{"compound": "PdCrO2", "space_group": "R-3m", "expt.": "ordered moment = 2.2 μB (for Cr, at 2 K, by neutron diffraction, on a single crystal)", "method": "vdW-DF2", "spin magnetic moment μS on the chromium atom [μ_B]": 2.30}